Compound  Symmetry  observed  Functional  Lowest Γ-point phonon frequency excluding acoustic modes (imaginary reported as negative) [cm^-1]  one-third of the trace of the high-frequency dielectric tensor  Isotropically averaged refractive index n(λ → ∞)  Optical birefringence (extraordinary minus ordinary)
alpha-quartz GeO2  P3121  refractive index = 1.708 (crystalline, 4-coordinated Ge, at 589 nm, mean over crystal directions if anisotropic), size of the birefringence = 0.04 (hexagonal); GeO2 (P42/mnm): electronic permittivity = 4.1 (in the basal plane)  DFT (r2SCAN)  121.3  2.949  1.717  0.028